Simulation summary

[DFT (LDA)] α-Ca: average linear thermal expansion coefficient at room temperature = 18.95 ppm/°C, thermodynamic Grüneisen parameter γ_th at room temperature = 0.986, C_p(300 K) = 25.49 J/(mol K), third-law entropy at 298.15 K = 41.45 J/(mol K) [experimental value: linear thermal expansion coefficient 22.3 10⁻⁶/K (298 K, CRC Handbook value), Grüneisen parameter 1.1 (298 K, approximate), heat capacity 26 J/(mol K) (298 K), standard entropy 41.42 J/(mol K) (α, 298.15 K)]